We ran PET-OMAD-S (machine-learned potential) on tetragonal zircon BiVO₄ (+2.25% (001) biaxial strain, out-of-plane dimension fixed) and found that its E_strain is 9.620 meV atom⁻¹ and its mean biaxial stress (tension positive) is 4.441 GPa. When the Ba vacancy (VBa) in hexagonal As1 B1 Ba3 O3 in P6₃/mmc (Wyckoff position 4f (1/3, 2/3, 0.6)) is calculated with r²SCAN with HSE06 band edges (remark: further charges may be stable), the (-1/-2) double acceptor level above the valence band is 0.62 eV and the (-1/-2) double acceptor level below the conduction band is 1.68 eV. We ran DFT-r2SCAN on monoclinic Cl1 O3 Rb1 U1 (1 0 0) in P2₁/m (top layer Rb, then O) and found that its offset of the empty surface band minimum below the bulk CBM is 0.17 eV and its direction-averaged surface stress (tensile positive) is 0.2 N/m. When K3Sb7O9S3 in P63 is calculated with DFT-r2SCAN, the K/μ is 2.18, the compressional wave velocity is 3.46 km s⁻¹, the transverse sound velocity is 1.85 km s⁻¹, the Debye sound velocity vD is 2.06 km s⁻¹, the T_Debye is 216 K and the minimum lattice thermal conductivity κ_min is 0.49 W/m-K. We ran HSE06+SOC on mobile holes (h⁺) in monoclinic P1 Ru1 Se1 in P2₁/c and found that its Seebeck coefficient (1e+18 cm⁻³ doping, 600 K) is 563 uV/K, its Seebeck coefficient (1e+19 cm⁻³ doping, 600 K) is 368 uV/K, its Seebeck coefficient (1e+20 cm⁻³ doping, 600 K) is 183 uV/K and its Seebeck coefficient (1e+21 cm⁻³ doping, 600 K) is 75 uV/K. We ran r²SCAN+rVV10 on indium-silver-arsenic-selenium glass (17 at.% In, 5 at.% Ag, 21 at.% As and 57 at.% Se) (remark: a learned potential made the glass) and found that its high-frequency dielectric constant ε∞ is 9.23 and its total static dielectric constant is 18.2. We ran DFT-HSE06 on orthorhombic Br1 Cl3 Cs2 I2 Pb2 in Amm2 and found that its calculated E_gap is 2.38 eV. When Gd3AuO6 in P-1 (at 300 K) is calculated with DFT-r2SCAN, the κL is 6.3 W/m-K, the lattice contribution to thermal conductivity in the isotopically pure limit is 6.3 W/m-K, the lattice thermal conductivity including grain-boundary scattering (100 nm grains) is 3.4 W/m-K, the lattice thermal diffusivity is 2.6 mm²/s, the volumetric specific heat at constant volume is 2.40 MJ/(m³ K) and the heat-capacity-weighted mean anharmonic linewidth relative to frequency (%) is 3.5. We ran DFT-r2SCAN on cubic Cu1 Fe1 Pd1 Rh1 in F4̄3m and found that its Fermi-level density of states is 0.30 per eV per atom. When triclinic I3 Rb1 Ti1 in P1 is calculated with r²SCAN+U+rVV10, the single-crystal elastic constant C11 is 21.2 GPa, the single-crystal elastic constant C12 is 10.5 GPa, the single-crystal elastic constant C13 is 10.5 GPa, the single-crystal elastic constant C22 is 24.2 GPa, the single-crystal elastic constant C23 is 11.4 GPa and the single-crystal elastic constant C33 is 23.9 GPa. We ran r²SCAN+SOC on electrons in KAuCl4 in P21/c and found that its Seebeck coefficient (1e+18 cm⁻³ doping, 300 K) is -541 uV/K, its Seebeck coefficient (1e+19 cm⁻³ doping, 300 K) is -348 uV/K and its Seebeck coefficient (1e+20 cm⁻³ doping, 300 K) is -185 uV/K. When MgAl2O4 in I-4 is calculated with DFT-r2SCAN, the bulk modulus B is 111 GPa. As measured, MgAl2O4 (spinel, Fd-3m) has a bulk modulus of 194 GPa (high-pressure structure study). When tetragonal La5 P1 S4 in I4/mmm is calculated with r²SCAN+rVV10, the bulk modulus B is 86 GPa. We ran r²SCAN+rVV10 on TaNi2Se3 in P21/m and found that its formation energy from the elements is -0.60 eV per atom. We ran LAK on A15 Mo3Al in Pm-3n and found that its calculated E_gap is 0.00 eV. Measurements on it find a band gap of 0 eV (a metal, no gap). We ran DFT-r2SCAN on tetragonal Ce1 Co4 Eu1 Si4 in P4/mmm and found that its reflectance at a wavelength of 450 nm is 36 %, its reflectance at a wavelength of 550 nm is 47 %, its reflectance at a wavelength of 633 nm is 50 % and its reflectance at a wavelength of 650 nm is 51 %. When cubic Cr4 Ga1 Se8 in F4̄3m is calculated with DFT-r2SCAN, the first moment of the normalized gallium partial phonon density of states is 169 cm^-1, the first moment of the normalized chromium partial phonon density of states is 200 cm^-1 and the first moment of the normalized selenium partial phonon density of states is 149 cm^-1. We ran DFT-r2SCAN on Sr2MgSn8 in P4/mmm and found that its unscreened Drude plasma energy is 5.77 eV, its minimum Drude plasma frequency over polarization directions is 5.65 eV, its lowest-energy plasmon is 12.81 eV, its −Re(ε)/Im(ε) at a wavelength of 633 nm is 1.5, its solar absorptance at zero transmittance is 19 % and its visible transmittance T_vis at a film thickness of 10 nm is 23 %. When tetragonal Co1 Fe1 Ru4 Sc6 in P4/mmm is calculated with DFT-r2SCAN, the density of states within about 0.4 eV of the Fermi energy is 0.693 states/eV per atom, the near-EF spin polarization is -29.72 % and the maximum spin magnetic moment on a single atom is 2.825 μB. When tetragonal Ag2 Sr1 Te2 in I4/mmm is calculated with PET-OMAD-S+D3(BJ) (machine-learned potential), the lowest optical phonon frequency at Γ (imaginary shown as negative) is 74.87 cm^-1. We ran r²SCAN and HSE06 on CaHfIrO6 in P-31c and found that its maximum polar-mode LO frequency ωLO is 717 cm^-1. When a RbIO₃(112̄0)/CdCN₂(011̄2) heterostructure is calculated with r²SCAN+rVV10 with HSE06 band edges, the valence-band edge of RbIO₃ above that of CdCN₂ is -1.37 eV and the conduction-band edge of RbIO₃ above that of CdCN₂ is -1.38 eV. We ran DFT-r2SCAN on tetragonal Cu1 Mo1 Pt2 (1 1 0) in P4/mmm (5.8 Å thick film) and found that its density of states within about 0.2 eV of the Fermi energy is 0.605 states/eV per atom. When monoclinic N1 Ni1 Te1 in P2₁/c is calculated with r²SCAN+rVV10, the small-sphere absorption in water over the 400–700 nm range is 29 μm²/μm³ and the small-sphere absorption in water over the 700–1350 nm range is 7.1 μm²/μm³.